Computed values

At the r²SCAN+rVV10 level, AgBiCl₆Mg [P-31c] shows a formation energy from the elements of -1.42 eV per atom. According to r²SCAN, Rh₉Sc₂Ta [P4/mmm] has an unscreened plasma energy of the conduction electrons of 5.21 eV, a lowest principal unscreened plasma frequency of 5.03 eV, a lowest-energy plasmon of 9.80 eV, a Q_LSP (−ε′/ε″) at 633 nm of 0.49, a percentage of solar radiation absorbed by an opaque slab of 33 % and a visible light transmittance of a 10 nm film of 19 %. At the r²SCAN+U level, CrO₂Sn [P6₃/mmc] (at 300 K) shows a median group velocity of heat-carrying phonons along the direction of lowest thermal conductivity of 4.2 km/s and a median relaxation time of heat-carrying phonons along the lowest-κ direction of 58 ps. According to HSE06+D3, TeZn [F-43m] has an atomic volume of 27.6 A^3/atom. Experiment gives TeZn (F-43m) a volume of 28.22 Å³/atom (diffraction). At the r²SCAN level, AsAuCa [P-6m2] shows a D(E) averaged from about 0.2 eV below to about 0.2 eV above E_F of 0.235 states/eV per atom and a mean Fermi speed of 4.455 10⁵ m/s. According to HSE06 + SOC, n-type conduction in AgF₆Sb [Ia-3] has a maximum power factor per unit relaxation time (PF/τ) at 300 K of 3.2 ×10¹⁰ W/(m K² s), a maximum power factor per unit relaxation time (PF/τ) at 600 K of 8.6 ×10¹⁰ W/(m K² s) and a maximum power factor per unit relaxation time (PF/τ) at 900 K of 16 ×10¹⁰ W/(m K² s). According to r²SCAN, LaO₂TeY [I4mm] has a phonon free energy F_ph(50 K) of 43 meV per atom, a phonon free energy F_ph(100 K) of 39 meV per atom, a phonon free energy F_ph(200 K) of 23 meV per atom, a phonon free energy F_ph(298 K) of -4 meV per atom, a phonon free energy F_ph(600 K) of -124 meV per atom and a phonon free energy F_ph(1000 K) of -342 meV per atom. According to r²SCAN+U, Co₃O₈V₂ [Cmc2₁] has a Co root mean square displacement (1D RMSD) at 0 K of 0.041 angstrom, a V root mean square displacement (1D RMSD) at 0 K of 0.037 angstrom and an O root mean square displacement (1D RMSD) at 0 K of 0.057 angstrom. At the Boltzmann equation in r²SCAN+rVV10, with Be's mass set to 65.4 level, chalcopyrite As₂BeGe (temperature: 300, mass of: Be, mass: 65.4) shows a relative coherence contribution to the lattice thermal conductivity at 300 K (BTE, r2SCAN, one element's mass changed) of 1.00 %, a relative weight of four-phonon processes in the scattering of heat-conducting phonons at 300 K after changing the mass of one atomic species (r2SCAN Boltzmann transport) of 6.5 %, a Λ_50 at 300 K (phonon BTE, r2SCAN, mass of one element changed) of 124.3 nm, a BTE-calculated LTC along the a axis at 300 K using r2SCAN with one element assigned a different mass of 39.06 W/(m·K), a b-axis lattice thermal conductivity at 300 K (BTE, r2SCAN) with the atomic mass of one element changed of 39.06 W/(m·K) and a r²SCAN Boltzmann transport lattice thermal conductivity κ_lat along c at 300 K with an artificial mass for one element of 38.26 W/(m·K). At the r²SCAN level, Co₃YZn₂ [P6/mmm] shows a zz component of the Zn electric-field-gradient tensor in its principal axis system of -9.06 ×10²¹ V/m², a Zn quadrupolar asymmetry parameter η_Q of 0.00, a magnitude of the Zn quadrupole coupling constant of 26.7 MHz and a position of the highest-frequency peak in the zinc NQR spectrum of 8.02 MHz. According to r²SCAN, IrRh₃ [Pm-3m] has a computed bandgap energy of 0.00 eV. According to HSE06 + SOC, n-type conduction in BaCu₂S₄Sn [C2] has a thermoelectric power (TEP) at 900 K with doping of 1e+18 per cubic centimetre of -515 μV K⁻¹, a thermoelectric power (TEP) at 900 K with doping of 1e+19 per cubic centimetre of -320 μV K⁻¹, a thermoelectric power (TEP) at 900 K with doping of 1e+20 per cubic centimetre of -147 μV K⁻¹ and a thermoelectric power (TEP) at 900 K with doping of 1e+21 per cubic centimetre of -53 μV K⁻¹.